First-principles data

r2SCAN meta-GGA gives Ni2IrCu2Zn2 [C2/m] an elastic constant (C46) of 1.2 GPa. r2SCAN meta-GGA gives AlMg2SbO6 [R3] (remark: signs depend on the cell's orientation) a piezoelectric strain coefficient (d11) of -0.2 pC/N, a piezoelectric strain coefficient (d14) of 0.4 pC/N, a piezoelectric strain coefficient (d15) of 2.4 pC/N, a piezoelectric strain coefficient (d22) of 0.6 pC/N, a piezoelectric strain coefficient (d31) of -0.8 pC/N and a piezoelectric strain coefficient (d33) of 2.5 pC/N. DFT (PBEsol) gives Sc4Sb2AsTe [Cmmm] (in the unit cell of Sc4Bi2AsTe) a mean distance to the nearest neighbour of 2.827 Å and a mean distance from the Sb site to its 6 nearest neighbours of 2.896 Å. r²SCAN+rVV10 with HSE06 band edges predicts that I-42d CdGeAs2(110) on P-4m2 AlInP2(112) [zincblende (110)] (remark: not checked against measurements) has a valence offset (film less substrate) of 0.73 eV and a conduction offset (film less substrate) of -1.00 eV. r²SCAN+rVV10 predicts that TiRu(100)/ZrGeO4(001) has a shortest distance across of 1.96 Å and an interface dipole of 0.254 eV. r2SCAN meta-GGA gives MoRh6Pt2 [C2/m] an absorption of a small sphere in water (400 to 700 nm) of 6.9 μm²/μm³ and an absorption of a small sphere in water (700 to 1350 nm) of 1.7 μm²/μm³. As measured, VSiO(PO4)2 (P4/ncc) has a volume of 12.02 Å³/atom (diffraction). r²SCAN+U predicts that VSiO(PO4)2 [P4/ncc] has a volume of 12.0 Å³/atom. r2SCAN meta-GGA predicts that In3Lu5O [I4/mcm] has a reflectance (450 nm) of 39 %, a reflectance (550 nm) of 58 %, a reflectance (633 nm) of 59 % and a reflectance (650 nm) of 59 %.